Simulation summary

r²SCAN+rVV10 gives K2MgSiO4 in Pca21 a shear modulus of 33 GPa and a Young's modulus of 86 GPa.

r²SCAN+rVV10 predicts that Bi4InBa4 in P4_2/nmc, #137 has a band centre from the Fermi level (filled shells, Bi 6s) of -9.79 eV, an electrons per atom (filled shells, Bi 6p) of 4.4 and a band centre from the Fermi level (filled shells, Bi 6p) of -1.01 eV.

r²SCAN+rVV10 gives orthorhombic calcium dibromide a field gradient Vzz (Ca) of -0.54 ×10²¹ V/m², a field gradient's asymmetry (Ca) of 0.32, a quadrupole coupling size (Ca) of 0.533 MHz, a highest NQR line (Ca) of 0.113 MHz, a field gradient Vzz (Br) of -10.5 ×10²¹ V/m² and a field gradient's asymmetry (Br) of 0.49.

PET-OMAD-S (machine-learned potential) predicts that Ca2B2SiO7 in P-421m (-2% uniaxial strain along [100]) has a volume of 10.0 Å³ per atom. Measurements on unstrained Ca2B2SiO7 (P-421m) find a volume of 10.19 Å³/atom (diffraction).

an optimally tuned hybrid with spin-orbit coupling gives Pb2ZrTiO6 in P4mm a computed band gap of 3.43 eV.

r²SCAN+U shifted to the HSE06 gap gives KMnS2O8 in C2/m, #12 an onset of direct absorption at 1 per μm of 3.04 eV, a computed onset above band gap of 0.04 eV, an onset of direct absorption at 10 per μm of 3.73 eV, a direct absorption at 589 nm of 0.00 per μm and an efficiency of an ideal solar cell 0.5 μm thick by direct absorption of 3.1 %.

r²SCAN+rVV10 gives a (120)-oriented surface of orthorhombic lithium gallium disulfide a surface energy of 0.67 J/m².

r²SCAN gives Pd5SrP2 in Immm, #71 a resistivity times mean free path along worst axis of 21.6 ×10⁻¹⁶ Ω m².

r²SCAN predicts that GaFeMnTi in F-43m, #216 has a reflectance (450 nm) of 46 %, a reflectance (550 nm) of 45 %, a reflectance (633 nm) of 53 % and a reflectance (650 nm) of 52 %.

r²SCAN predicts that SmCuP2 in I4/mmm has a resistivity times mean free path along worst axis of 244 ×10⁻¹⁶ Ω m².

PBEsol predicts that Y5Si2O12 in C2/m, #12 has an elastic Debye temperature of 582.7 K.

r²SCAN gives a (111)-oriented surface of Mg2Sr6N in Fm-3m, #225 (terminated by Mg over 3 Sr) a work function of 3.21 eV.

HSE06 gives a Ge–vacancy defect pair (Ge_Zr–Vac_Zr) in m-zirconium(IV) oxide (remark: Ge_Zr–v_Zr(-4) may not be converged; v_Zr can rearrange into a lower defect) a binding energy (positive if they attract) (Fermi level at mid-gap) of 0.58 eV.

r²SCAN predicts that the (20-1) surface of Ca3Ag2In4 in C2/m (ending in Ca over Ag and, on the other side, ending in Ag over Ca) has a mean surface energy of 0.84 J/m² and a mean tensile surface stress averaged over directions of 0.2 N/m.

HSE06 predicts that chalcopyrite MgGeSb2 has a computed band gap of 1.00 eV.

r²SCAN predicts that CuPt2Mg3La3 in P-62m, #189 has a phonon energy below which half of the resistivity at 77 K lies of 9.1 meV.

r²SCAN+U gives Li4AlCrO6 in C2 an electron mass (at 3° from a) of 4.6 m_e, an electron mass (along b) of 10 m_e and an electron mass (at 3° from the normal to the ab plane) of 13 m_e.

HSEsol predicts that PtSn2VSe8 in P3m1, #156 (-0.8% uniaxial deformation along [0001]) has a computed band gap of 0.00 eV.

r²SCAN+U predicts that Ni2AgAsO6 in R3, #146 has an energy above hull of 107 meV/atom and a density of 6.36 g/cm³.

r²SCAN+U predicts that alpha-diiron trioxide in R-3c, #167 has a magnetic moment of 0.00 μB per atom. Experimentally, it has a saturation moment per atom of 0.002 μB (α (hematite), in a saturating field, along perpendicular to [111], weak ferromagnetic moment of canted antiferromagnet).

r²SCAN predicts that W3ZrCs2O12 in C2, #5 has an electron effective mass of 3.50 electron masses.

r²SCAN predicts that gadolinium disilicate in P4_12_12, #92 (T/K = 600) has a lattice thermal conductivity within one 100 nm grain (a) of 1.9 W/(m K), a lattice thermal conductivity within one 100 nm grain (b) of 1.9 W/(m K) and a lattice thermal conductivity within one 100 nm grain (c) of 2.2 W/(m K).

r²SCAN predicts that ZnCdOS in Pca2_1, #29 has a formation energy of -1.15 eV per atom.

r²SCAN gives CaLa2Al in P4/mmm a largest spin moment within a sphere of 0.15 μB.